Computed values

r2SCAN shifted to the HSE06 gap gives trigonal ordered Rb₁.₅Na₀.₅WO₄ (space group P-3m1) an ordinary-ray index of refraction at a wavelength of 589 nm of 1.74 and a refractive index along the c axis at 589 nm of 1.77.
HSE predicts that Rb2Ti4O9 (space group C2/m) has an ion-clamped dielectric constant of 3.82, a refractive index of 1.95, a refractive index anisotropy (Δn) of 0.230, an optical reflectivity at photon energies below Eg of 0.104 and an electronic contribution to the polarizability of 24.2 Å³ per formula unit.
r²SCAN predicts that Sc2Se3 (space group C2/c) has an elastic constant C46 of 6.4 GPa.
r2SCAN+U gives orthorhombic CaMnO₃ (calcium manganite) (space group Pnma) a shear modulus of elasticity of 114 GPa, a Young's modulus of elasticity of 287 GPa, a transverse contraction ratio of 0.25, a density of 4.61 g/cm3, a bulk modulus of elasticity of 194 GPa and a universal anisotropy index A^U of 0.06. As measured, CaMnO3 (Pnma) has a bulk modulus of 154.4 GPa (orthorhombic perovskite, powder, energy-dispersive XRD under pressure).
r²SCAN gives hexagonal CrTlLiO₄ (space group P6₃) an energy above the convex hull of 0.0 meV atom⁻¹, a cohesive energy of 4.49 eV per atom, a density of 4.85 g/cm3 and a spin-orbit-corrected formation energy per atom of -1.815 eV per atom.
PBEsol+SOC predicts that PrNiO3 (space group R-3c) has a density of states N(E) averaged over approximately EF ± 0.2 eV of 1.822 states/eV per atom, a maximum site-projected spin moment of 1.568 μ_B and a maximum absolute local orbital moment of 1.238 μ_B.
r²SCAN gives RhIrIn2 (space group P4/mmm) a mean Bader atomic volume of rhodium of 17.8 Å3, a mean Bader atomic volume of iridium of 20.2 Å3 and a mean Bader atomic volume of indium of 14.2 Å3.
r²SCAN predicts that monoclinic InBaF₆ (space group P2/c) has an average volume per atom of 15 Å³/atom.
r²SCAN predicts that 6H-perovskite Ru₂CdBa₃O₉ has an average partial charge on barium by Bader partitioning of 1.63 e, an average partial charge on cadmium by Bader partitioning of 1.39 e, an average partial charge on ruthenium by Bader partitioning of 2.04 e and an average partial charge on oxygen by Bader partitioning of -1.15 e.
r2SCAN+rVV10 predicts that a tetragonal IrO₂(100)/orthorhombic CaSc₂O₄(100) junction, coincidence cell 3 (remark: this method failed a lab check: work of separation) has a work of separation of 1.50 J/m2.
r²SCAN predicts that monoclinic Mo₂Nb₂C₃ (space group C2/m) has an average volume per atom of 12 Å³/atom.
perturbation theory (r2SCAN) gives orthorhombic GaZnAgTe₃ (space group C222₁) (temperature: 600, bands: hse06, carriers: holes, doping: 19) an ion-clamped dielectric constant passed to AMSET of 9.3.
TM predicts that tetragonal Pt₄Ru (space group I4/m) has a density of states N(E) averaged over approximately EF ± 0.2 eV of 1.349 states/eV per atom.
r²SCAN predicts that monoclinic Sn₃AuAg (space group C2/c) has a mean Bader atomic volume of silver of 20.9 Å3, a mean Bader atomic volume of gold of 24.9 Å3 and a mean Bader atomic volume of tin of 24.1 Å3.
r²SCAN gives monoclinic CaMgAsO₄F (space group C2/c) (evaluated at temperature T = 300 K) a κph ∥ a of 2.6 W/mK, a lattice thermal conductivity κl in the b direction of 2.3 W/mK and a LTC along the c-axis of 2.2 W/mK.
OFR2 predicts that orthorhombic VCaO₃ (space group Pnma) (remark: doubtful: it includes the strain energy of another functional's geometry) has a formation energy from the elements of -2.9 eV per atom.
HSE gives Ag2HgSiS2Te2 (space group Fmm2) a formation energy from the elements of -0.3 eV per atom.
r2SCAN with HSE06 band edges gives Al-site Si (SiAl) in tetragonal AlCu₂BS₄ (space group I-4) (in the growth environment that most promotes this defect) a defect formation energy ΔHD,q (q = +1, EF = EV) of -0.27 eV, a defect formation energy ΔHD,q (q = -1, EF = EV) of 4.26 eV, a defect formation energy ΔHD,q (q = -2, EF = EV) of 7.46 eV and a defect formation energy ΔHD,q (q = -3, EF = EV) of 10.66 eV.
r2SCAN+U predicts that monoclinic Mn₄OF₈ (space group Cc) has a maximum spin moment within an atomic sphere of 4.18 μ_B and an energy difference E_non-AM − EAM between the most stable non-altermagnetic and altermagnetic orders of -3.9 meV per magnetic atom.
r²SCAN gives La2In8Ga (space group P4/mmm) an intraband plasma frequency of 4.80 eV, a Fermi velocity vF (rms) of 7.46 ×10⁵ m/s, a bulk resistivity × electron mean free path of 17.5 ×10⁻¹⁶ Ω m², a minimum plasma energy ħω_p of 4.58 eV, a largest principal value of ωp of 4.91 eV and a product of resistivity and electron mean free path along the most favourable axis of 17.3 ×10⁻¹⁶ Ω m².
HSE predicts that a neutral Ir-site vacancy (VIr) (site 2 of 2) in orthorhombic NiIr₂ (space group Pnma) (iridium-rich, 24 atoms/cell) (remark: doubtful: it includes the strain energy of another functional's geometry) has an E_form of 1.8 eV.
r²SCAN gives trigonal Sb₄Te₅ (space group P-3m1) an rms Fermi velocity of 9.27 10⁵ m/s, an unscreened plasma frequency along a of 6.49 eV, a b-axis plasma energy ħω_p of 6.49 eV and a c-axis plasma frequency of 5.02 eV.
r²SCAN predicts that half-Heusler BiPdHo (evaluated at temperature T = 300 K) has a lattice thermal conductivity of 7.2 W/mK, a monoisotopic lattice thermal conductivity of 7.2 W/mK, a κL at 100 nm grain size of 4.5 W/mK, a thermal diffusivity α (lattice only) of 4.4 mm²/s, a heat capacity at constant volume (Cv) of 1.65 MJ/(m³ K) and a heat-capacity-weighted phonon–phonon linewidth in per cent of frequency of 0.80.
r2SCAN+U predicts that monoclinic Ce₂CaK₃O₆ (space group C2/m) has an elastic constant C46 of 1.3 GPa.
r2SCAN+rVV10 predicts that orthorhombic MnNa₂Se₂ (space group Ibam) has a Vzz at the Na nucleus of -0.56 ×10²¹ V/m², a Na quadrupolar asymmetry parameter ηQ of 0.21, a size of the Na NMR quadrupolar coupling CQ of 1.41 MHz, a highest Na NQR frequency of 0.709 MHz, a Vzz at the Mn nucleus of 1.69 ×10²¹ V/m² and a Mn quadrupolar asymmetry parameter ηQ of 0.32.
r²SCAN predicts that monoclinic PtCo₂Zr₈ (space group C2/m) has a Vzz at the Co nucleus of 5.14 ×10²¹ V/m², a Co quadrupolar asymmetry parameter ηQ of 0.71, a size of the Co NMR quadrupolar coupling CQ of 52.2 MHz and a highest Co NQR frequency of 10.6 MHz.
r²SCAN predicts that orthorhombic SrRuO₃ (SRO) (space group C222₁) has a D(EF) of 0.32 per eV per atom.
HSE gives rhombohedral CdPdScBa (space group R3m) a bulk elastic modulus of 35 GPa.
HSE gives Cs4SrSn3Br12 (space group Im-3m) a theoretical band gap with SOC of 1.72 eV.
r2SCAN+U predicts that hexagonal MnInO₃ (indium manganite) (space group P6₃cm) has an average phonon frequency of the Mn atoms of 264 cm-1, an average phonon frequency of the In atoms of 165 cm-1 and an average phonon frequency of the O atoms of 435 cm-1.
r2SCAN shifted to the HSE06 gap predicts that orthorhombic PuLi₅Se₄ (space group Immm) has a na(589 nm) of 2.25, a n (E ∥ b, λ = 589 nm) of 2.16 and a refractive index along the c axis at 589 nm of 2.11.
r²SCAN gives hexagonal Ga₂AuAgO₄ (space group P-6m2) (evaluated at temperature T = 600 K) a κL ∥ a (within one 100 nm grain) of 7.1 W/mK, an intragranular κ_lat along the b axis (grain size 100 nm) of 7.1 W/mK and an intragranular κ_lat along the c axis (grain size 100 nm) of 5.0 W/mK.